Calculated properties

orthorhombic MgAlCrO4 (Imma, orthorhombic), at 600 K
functional: r²SCAN+U
frequency at 50% cumulative lattice thermal conductivity: 108 1/cm
frequency at 90% cumulative lattice thermal conductivity: 303 1/cm

RbAuCl4 (C2/c)
functional: MACE-MPA-0 (machine-learned potential)
average volume per atom: 32.5 Å³/atom
measured: volume 29.33 Å³/atom (diffraction)

cubic ScPdAs (F-43m, cubic)
functional: PBEsol
remark: without LO-TO splitting
highest phonon wavenumber at q = 0 (without LO–TO splitting): 234 1/cm

monoclinic Zr3CoIr (C2/m, monoclinic)
functional: r2SCAN
magnitude of ms(Co) with SOC: 0.53 Bohr magnetons
total spin magnetic moment with spin-orbit coupling: 0.27 μB per formula unit

triclinic BaAl2(P2O7)2 (P-1, triclinic), C replacing O, site 2i at 0.23 0.64 0.98
functional: r²SCAN with HSE06 band edges
(-/2-) double acceptor level above the valence band: 6.03 eV
(-/2-) double acceptor level below the conduction band: 1.45 eV

Ga0.7La0.3O1.5/single-layer WS2
functional: r²SCAN with hybrid band edges
remark: a learned potential made the glass; this method failed its lab check
electron barrier height: 1.283 eV
hole barrier height: 1.693 eV

cubic Rh3In (Pm-3m, cubic)
functional: r²SCAN+SOC
density of states within about 0.2 eV of the Fermi energy: 1.029 states/eV per atom
average Fermi velocity: 3.048 10⁵ m/s

kusachiite (Bi2CuO4), at 600 K
functional: r2SCAN
frequency at 50% cumulative lattice thermal conductivity: 36 1/cm
frequency at 90% cumulative lattice thermal conductivity: 130 1/cm

triclinic Er6CoBr10 (P-1, triclinic)
functional: r²SCAN+rVV10
mean phonon frequency ⟨ω⟩ for Er atoms: 105 1/cm
mean phonon frequency ⟨ω⟩ for Co atoms: 250 1/cm
mean phonon frequency ⟨ω⟩ for Br atoms: 105 1/cm

cubic Pa3Sb4 (I-43d, cubic), (211) facet, Sb-terminated, with Sb and Pa beneath and, on the other side, Sb-terminated, with Pa beneath
functional: r²SCAN+rVV10
mean surface energy γ: 1.17 J/m²
isotropic part of the mean tensile surface stress: 1.0 N/m

tetragonal Co4Pt (I4/m, tetragonal), double counting: fixed, bands: pbesol, kelvin: 600
functional: PBEsol+DMFT at 600 K with a fixed double counting, paramagnetic
paramagnetic DMFT band gap: 0.0 eV
m*/m_band (DMFT): 2.43
γ_DMFT per f.u.: 79.7 mJ/(mol K²)
maximum persistent local magnetic moment along one axis in the paramagnetic state (DMFT): 0.94 Bohr magnetons
max. local √⟨m_z²⟩ (DMFT): 1.69 Bohr magnetons

tetragonal YNiGe3 (I4mm, tetragonal)
functional: r2SCAN
real relative permittivity (n² − k²) at 633 nm: -3.9
absorptive part ε2 of the complex permittivity for 633 nm light: 29